Computed values

At the hybrid DFT (HSE06) level, hexagonal SrPtAs(11$\bar{2}$0) [P$\bar{6}$m2, #187] (8.5 Å thick layer) shows a DOS near E$_{F}$ (about ±0.2 eV) of 0.557 states/eV per atom.

At the r2SCAN+rVV10 level, monoclinic Ba$_{12}$PtAu$_{5}$ [C2/m, #12] shows a total m$_{s}$ (with SOC) of 0.52 μB per formula unit.

At the r2SCAN+rVV10 shifted to the HSE06 gap level, monoclinic In$_{2}$Sn$_{2}$S$_{5}$ [C2/m, #12] shows a refractive index along a* (λ = 589 nm) of 3.21, a n$_{b}$(589 nm) of 3.40 and an index of refraction along c at a wavelength of 589 nm of 3.65.

According to DFT (r2SCAN), SrGa4O7 [C2/c] has an incompressibility of 102 GPa.

As measured, NH4ScAs2O7 (P21/c) has a volume of 11.69 Å³/atom (293 K, diffraction). At the DFT (r2SCAN) level, monoclinic NH$_{4}$ScAs$_{2}$O$_{7}$ [P2$_{1}$/c, #14] shows a mean atomic volume of 11.9 Å³/atom.

At the r2SCAN with HSE06 band edges level, Se on P's site in Cu4SiP8 [I41/a] (site 16f at 0.09 0.14 0.37) shows a (0/+) donor level above the valence band of 1.33 eV, a (0/+) donor level below the conduction band of 0.60 eV, a (-/0) acceptor level above the valence band of 1.55 eV and a (-/0) acceptor level below the conduction band of 0.37 eV.

According to DFT (r2SCAN), tetragonal BaLa$_{2}$ZnS$_{5}$ [I4/mcm, #140] has a high-frequency edge of the phonon DOS of 388 cm-1, a highest longitudinal-optic mode frequency at the Brillouin zone centre of 388 cm-1, an average phonon wavenumber of 165 cm-1, a Debye temperature θ$_{D}$ from the average phonon frequency of 316 K, a widest phononic band gap of 53 cm-1 and a zero-point vibrational energy (ZPVE) of 30.6 meV per atom.

According to MACE-MPA-0+D3(BJ) (machine-learned potential), orthorhombic Cs$_{2}$Cu$_{2}$SSe [Amm2, #38] has a lowest optical phonon frequency at Γ (imaginary shown as negative) of 31.48 cm-1.

According to DFT (r2SCAN), triclinic Bi$_{4}$Cu$_{3}$V$_{2}$O$_{14}$ [P$\bar{1}$, #2] has an E above hull of 0.0 meV per atom, an E$_{coh}$ per atom of 4.63 eV per atom, a density of 7.27 g cm⁻³ and a formation energy per atom including spin-orbit coupling of -1.512 eV per atom.

At the DFT (r2SCAN) level, tetragonal Ba$_{2}$Sr$_{9}$Ca [P4/mmm, #123] shows a resistivity–mean free path product along the worst axis of 61.4 ×10⁻¹⁶ Ω m² and a current spin polarisation P of 21 %.

At the MACE-MPA-0 (machine-learned potential) level, Zr2Mn [I4/mmm] shows an isotropic shear modulus μ (Hill approximation) of 28.66 GPa, a Young's modulus E in the Hill approximation of 78.16 GPa, a c$_{11}$ of 202.5 GPa, a c$_{12}$ of 61.51 GPa, a c$_{13}$ of 72.41 GPa and a c$_{33}$ of 96.49 GPa.

According to r2SCAN+rVV10, triclinic C$_{12}$H$_{8}$Br$_{2}$CuN$_{4}$Se$_{2}$ [P$\bar{1}$, #2] has an average Bader volume of Cu of 12.9 Å^3, an average Bader volume of C of 10.4 Å^3, an average Bader volume of N of 13.7 Å^3, an average Bader volume of H of 6.4 Å^3, an average Bader volume of Se of 22.7 Å^3 and an average Bader volume of Br of 36.3 Å^3.